First-principles data

Formula  Space group  Case  measured  Functional  Remark  Result
MnCo2ZnN  P4/mmm, tetragonal  -  -  DFT-r2SCAN  -  field gradient Vzz (N) -1.27 ×10²¹ V/m²; field gradient's asymmetry (N) 0.00; quadrupole coupling size (N) 0.629 MHz; highest NQR line (N) 0.472 MHz
Li5NCl2  R-3m, rhombohedral  -  -  PET-MAD-S 1.6 (machine-learned potential)  -  formation energy -1.30 eV per atom
RbMoH2Cl8  P-1, triclinic  -  -  DFT-HSE06  -  computed least direct gap 1.46 eV
TlTiVO6  P4_2nm, tetragonal  -  -  DFT-r2SCAN  -  energy above hull 132 meV/atom; cohesive energy 5.34 eV/atom; density 6.52 g/cm³; formation energy with spin-orbit coupling -2.169 eV/atom
Sc3GaO6  R-3, rhombohedral  -  -  r²SCAN+rVV10  -  density 4.42 g/cm³; energy above competing phases 11 meV/atom; cohesive energy 6.74 eV/atom
Y4Ag2AuGa  R-3m, rhombohedral  -  -  DFT-r2SCAN  -  formation energy -0.57 eV per atom
Sr3SnSe4  Pmm2, orthorhombic  conduction electrons  -  HSE06 with spin–orbit coupling  -  Seebeck coefficient at 300 K (doping 1e+18 per cm³) -382 μV/K; Seebeck coefficient at 300 K (doping 1e+19 per cm³) -188 μV/K; Seebeck coefficient at 300 K (doping 1e+20 per cm³) -41 μV/K
Zr2V4Ga3N3  C2/c  -  -  DFT-r2SCAN  -  elastic constant (C11) 300 GPa; elastic constant (C12) 62.4 GPa; elastic constant (C13) 77.8 GPa; elastic constant (C22) 301 GPa; elastic constant (C23) 88.2 GPa; elastic constant (C33) 304 GPa
In2TeO6  P321, trigonal  antimony atom occupying a tellurium lattice site, Wyckoff 1a (0, 0, 0), at the chemical potential limit that most favors the defect  -  r²SCAN with HSE06 band edges  further charges may be stable  formation energy with Fermi level at valence band top (charge +1) 2.62 eV; formation energy with Fermi level at valence band top (charge 0) 1.94 eV; formation energy with Fermi level at valence band top (charge -1) 3.04 eV
cotunnite-type BaBr2  -  -  -  DFT-HSE06  -  computed least direct gap 5.34 eV; computed band gap with spin-orbit coupling 5.16 eV; computed least direct gap with spin-orbit coupling 5.16 eV
Mg2Pt  I4/mcm, tetragonal  isolated Mn solute atom  -  DFT-r2SCAN  it replaces Mg; with a chemical potential of -0.34 eV for the replaced atom  heat of solution from its element 0.23 eV
La2NHTe  I-4m2  at 300 K  -  DFT-r2SCAN  -  lattice thermal conductivity 5.5 W/(m K); isotopically pure lattice thermal conductivity 5.6 W/(m K); lattice thermal conductivity in 100 nm grains 4.0 W/(m K); lattice thermal diffusivity 3.7 mm²/s; isochoric heat capacity 1.47 MJ/(m³ K); heat capacity weighted anharmonic linewidth percent of frequency 1.5
hexagonal C(0001)/tetragonal AgGaS2(110)  -  -  -  r²SCAN+rVV10  this method failed a lab check: work of separation  work of separation 0.24 J/m²
InCr(BO3)2  R-3, rhombohedral  -  -  r²SCAN+U  -  hole mass (in the ab plane) 4.1 m_e; hole mass (along c) 2.6 m_e
Li2CdSnS4  Pmn2_1, orthorhombic  -  band gap 3.26 eV (powder, diffuse reflectance)  DFT-HSE06  -  computed band gap 3.10 eV
Ni3Sn2  R-3m, rhombohedral  -  -  SevenNet-l3i5 (machine-learned potential)  -  shear modulus (Hill average) 38.32 GPa; Young's modulus (Hill average) 103.7 GPa; elastic constant C11 178.7 GPa; elastic constant C12 106.7 GPa; elastic constant C13 77.49 GPa; elastic constant C33 176.2 GPa
K3SbS3  P2_13, cubic  -  -  r²SCAN+rVV10  -  electron density of states mass 4.6 m_e; effective density of conduction states at 300 K 2.5e+20 per cm³; distance to the next conduction band 0.00 eV; hole mass 11 m_e; hole density of states mass 17 m_e; effective density of valence states at 300 K 1.8e+21 per cm³
ScZrZn17  R3m, rhombohedral  -  -  DFT-r2SCAN  -  mean Bader basin volume (Sc) 12.8 Å³; mean Bader basin volume (Zr) 16.7 Å³; mean Bader basin volume (Zn) 14.8 Å³
Na4UTe5  I4/m, tetragonal  -  -  r²SCAN+rVV10  -  sizes of spin moments (with spin-orbit coupling, U) 1.56 μB
Mn4Si7  P-4c2  -  -  DFT-r2SCAN  may be too low, without LO-TO splitting  highest phonon frequency 545 cm-1
Pt6GeSi2  Cmcm, orthorhombic  -  -  DFT-r2SCAN  -  density 15.12 g/cm³; mean distance to the nearest neighbour 2.475 Å; lattice constant a 6.078 Å; lattice constant b 16.79 Å; lattice constant c 5.594 Å
La4Pd3Te8  P-4m2, tetragonal  -  -  r²SCAN+rVV10  -  mean interband ε2 from 800 to 2500 nm 5.8
ZrTiTe4  P2/m  +2.4% biaxial strain in the (100) plane, other dimensions held  -  mBEEF  doubtful: the average over energy may be far from the value at the Fermi level itself, and can even change the other way  density of states within about 0.2 eV of the Fermi level 0.309 states/eV per atom
NaUI4Cl2  C2, monoclinic  -  -  r²SCAN+U  -  electron mass (along a) 6.5 m_e